Computed values

At the DFT (PBE) level, CuInH2O2 in P-4m2, #115 (at 8 GPa) shows an a-axis length of 4.710 Å, a cell length c of 2.760 Å, a ρ of 5.761 g/cm^3, a mean NN distance of 1.444 Å, a min. In–1NN distance of 2.362 Å and a maximum first-shell bond length around indium of 2.842 Å.
At the DFT (PBEsol) level, hcp Cd in P63/mmc (at 3 GPa) shows an a-axis length of 2.973 Å, a cell length c of 5.198 Å, a ρ of 9.380 g/cm^3, a mean NN distance of 2.973 Å, a min. Cd–1NN distance of 2.973 Å and a maximum first-shell bond length around cadmium of 3.115 Å. When Cd (hcp, P63/mmc) at ambient pressure is measured, a = 2.979, c = 5.617 Å (298 K) and the density is 8650 kg/m³ (293 K).
According to DFT (PBEsol), hexagonal GaN (-1.5% biaxial strain in the (0001) plane) has an a-axis length of 3.134 Å, a cell length c of 5.221 Å, a ρ of 6.263 g/cm^3, a mean NN distance of 1.927 Å, a min. Ga–1NN distance of 1.927 Å and a maximum first-shell bond length around gallium of 1.946 Å. When unstrained GaN (P63mc) is measured, a = 3.19, c = 5.189 Å. When unstrained GaN (wurtzite, P63mc) is measured, the density is 6.095 g/cm³ (300 K).
At the DFT (PBEsol) level, MnTe in Cmc21, #36 shows an a-axis length of 4.376 Å, a b-axis lattice constant of 7.378 Å, a cell length c of 7.184 Å, a ρ of 5.227 g/cm^3 and a mean NN distance of 2.654 Å. Experimentally, MnTe (hexagonal, P63/mmc) has a density of 6 g/cm³ (298 K).
According to DFT (PBEsol), NaCl-type SrO (-0.5% biaxial strain in the (111) plane) has an a-axis length of 5.123 Å, a ρ of 5.119 g/cm^3, a mean NN distance of 2.562 Å, a min. O–1NN distance of 2.562 Å, a maximum first-shell bond length around oxygen of 2.562 Å and an out-of-plane strain normal to (111) of 0.351 %. When unstrained SrO (cubic, Fm-3m) is measured, a = 5.16 Å. When unstrained SrO (rock salt, Fm-3m) is measured, the density is 5.009 g/cm³ (polycrystal).
According to DFT (PBEsol), epsilon-TiH2 (at 7.5 GPa) has an a-axis length of 3.142 Å, a cell length c of 4.039 Å, a ρ of 4.154 g/cm^3, a mean NN distance of 1.868 Å, a min. H–1NN distance of 1.868 Å and a maximum first-shell bond length around hydrogen of 2.222 Å. Measurements on TiH2 (I4/mmm) at ambient pressure find a = 3.2, c = 4.27 Å (80 K). Measurements on TiH2 (tetragonal, I4/mmm) at ambient pressure find a density of 3.9 g/cm³.
According to DFT (PBEsol), epsilon-FeSi in P213 (at 6 GPa) has an a-axis length of 4.372 Å, a ρ of 6.673 g/cm^3, a mean NN distance of 2.247 Å, a min. Fe–1NN distance of 2.247 Å, a maximum first-shell bond length around iron of 2.682 Å and a volumetric strain of -2.331 %. As measured, FeSi (B20, P213) at ambient pressure has a = 4.49 Å (powder, mechanically alloyed, formed alongside B2 Fe(Al,Si)). As measured, FeSi (cubic, P213) at ambient pressure has a density of 6.1 g/cm³ (298 K).
At the DFT (PBEsol) level, the point defect N_O (site 2 of 2) in Co2Sr2O5 in P4/mmm, #123 (10% N) shows an a-axis length of 5.425 Å, a cell length c of 3.660 Å, a mean dopant-site bond length (CN = 2) of 1.761 Å and a volume change per atom of 0.225 %.